Simulation summary

## Sn(101)/trigonal La$_2$O$_3$(0001) stack
r2SCAN+rVV10 results
shortest interatomic distance across the interface: 2.25 Å
interface dipole: 1.10 eV

## YFeCoB$_2$ [No. 119]
r2SCAN results
worst-axis ρ$_{0λ}$: 47.3 ×10⁻¹⁶ Ω m²

## CaAg$_2$F$_8$ [No. 124]
r2SCAN results
Ag root mean square displacement (1D RMSD) at 0 K: 0.041 Å
Ca root mean square displacement (1D RMSD) at 0 K: 0.050 Å
F root mean square displacement (1D RMSD) at 0 K: 0.072 Å

## Hf$_3$Pt$_{12}$Cu [No. 123]
r2SCAN results
N(E$_F$) including spin-orbit coupling: 0.52 per eV per atom
binding energy per atom relative to free atoms (SOC included): 6.11 eV atom⁻¹

## Ca$_8$MgPt$_2$ [No. 12]
r2SCAN results
mean Bader basin volume V$_{Bader}$ of Ca: 20.2 Å³
mean Bader basin volume V$_{Bader}$ of Mg: 71.1 Å³
mean Bader basin volume V$_{Bader}$ of Pt: 60.0 Å³

## LaIr$_3$ [No. 166]
optB88-vdW results
atomic volume: 19 Å³/atom

## LuScNb$_2$O$_8$ [No. 8]
MACE-MPA-0 (machine-learned potential) results
isotropic shear modulus μ (Hill approximation): 44.58 GPa
E$_{VRH}$: 120.2 GPa
Hill-averaged Poisson ratio: 0.348
v$_L$ (polycrystal): 6.181 km/s
S-wave velocity of the polycrystalline material: 2.984 km/s
Θ$_D$ (elastic): 407.2 K

## Nd$_{10}$OSe$_{14}$ [No. 142]
r2SCAN+rVV10 results
atomic volume: 25 Å³/atom
measured: volume 25.10 Å³/atom (293 K, diffraction)